{"formula": "CaCo3CuB", "sg": "P6/mmm, #191", "case": "-1.5% biaxial strain in the (0001) plane", "xc": "DFT-PBEsol", "cell length a [Å]": 4.917, "unit-cell parameter c [Å]": 6.889, "calculated density [g/cm³]": 6.704, "average nearest-neighbor distance ⟨d_NN⟩ [Å]": 2.224, "minimum first-shell distance around Ca [Å]": 2.839, "first-shell Ca bond distance (max.) [Å]": 3.444}
{"formula": "Si7C", "sg": "I-42m, #121", "case": "substitutional N impurity at the C site, 1 in 8", "xc": "DFT-r2SCAN", "cell length a [Å]": 5.185, "unit-cell parameter c [Å]": 10.19, "⟨d_NN⟩ (dopant site, 4-fold coordination) [Å]": 1.946, "relative variation of the volume per atom [%]": -0.264}
{"formula": "Zr5In3", "sg": "Cmmm, #65", "xc": "DFT-r2SCAN", "cell length a [Å]": 8.914, "b [Å]": 8.933, "unit-cell parameter c [Å]": 4.474, "calculated density [g/cm³]": 7.463, "average nearest-neighbor distance ⟨d_NN⟩ [Å]": 3.119}
{"formula": "Sr2MgAg", "sg": "Fm-3m, #225", "xc": "DFT-r2SCAN", "cell length a [Å]": 8.091}
{"formula": "Ge2PtSe2Te2", "case": "substitutional Ga impurity at the Ge site in a sheet, 1 in 10", "xc": "DFT-r2SCAN", "cell length a [Å]": 3.824, "b [Å]": 11.46, "vertical distance between the top and bottom atoms [Å]": 6.286, "⟨d_NN⟩ (dopant site, 4-fold coordination) [Å]": 2.547, "relative variation of the area per atom [%]": 0.376}
{"formula": "Hg5Se4Te", "sg": "R3m, #160", "xc": "DFT-r2SCAN", "cell length a [Å]": 4.436, "unit-cell parameter c [Å]": 54.30, "calculated density [g/cm³]": 7.788, "average nearest-neighbor distance ⟨d_NN⟩ [Å]": 2.693, "minimum first-shell distance around Te [Å]": 2.795, "first-shell Te bond distance (max.) [Å]": 2.840}
{"formula": "potassium hexafluoroyttrate", "sg": "P21/c, #14", "xc": "MS2", "cell length a [Å]": 6.305, "b [Å]": 6.571, "unit-cell parameter c [Å]": 10.875, "unit-cell angle β [deg]": 124.25, "experiment": "a = 6.338, b = 6.543 Å (single crystal, single-crystal X-ray diffraction, on the paper's own axes)"}
{"formula": "chalcopyrite cadmium tin arsenide", "sg": "I-42d, #122", "xc": "DFT-r2SCAN", "cell length a [Å]": 6.149, "unit-cell parameter c [Å]": 12.023, "experiment": "a = 6.09, c = 11.94 Å"}
{"formula": "tetragonal barium peroxide", "case": "+0.75% uniaxial strain along [110]", "xc": "DFT-HSE06", "cell length a [Å]": 3.814, "calculated density [g/cm³]": 5.645, "average nearest-neighbor distance ⟨d_NN⟩ [Å]": 1.876, "minimum first-shell distance around O [Å]": 1.468, "first-shell O bond distance (max.) [Å]": 1.468, "mean transverse strain ε_trans [%]": -0.176, "experiment": "unstrained BaO2 (I4/mmm): a = 3.78 Å (diffraction); unstrained BaO2 (tetragonal, I4/mmm): density 5.43 g/cm³"}
{"formula": "NaSeO4", "sg": "P-1, #2", "xc": "DFT-PBEsol", "cell length a [Å]": 5.050, "b [Å]": 5.815, "unit-cell parameter c [Å]": 6.300, "calculated density [g/cm³]": 3.190, "average nearest-neighbor distance ⟨d_NN⟩ [Å]": 1.732}
{"formula": "UNi2P2", "sg": "I4/mmm, #139", "case": "+2.25% uniaxial strain along [110]", "xc": "DFT-PBEsol", "cell length a [Å]": 3.752, "unit-cell parameter c [Å]": 9.703, "calculated density [g/cm³]": 10.15, "average nearest-neighbor distance ⟨d_NN⟩ [Å]": 2.379, "minimum first-shell distance around P [Å]": 2.255, "first-shell P bond distance (max.) [Å]": 2.347}
{"formula": "Mg8YAg4", "sg": "C2/m, #12", "xc": "DFT-r2SCAN", "cell length a [Å]": 11.22, "b [Å]": 9.744, "unit-cell parameter c [Å]": 5.633}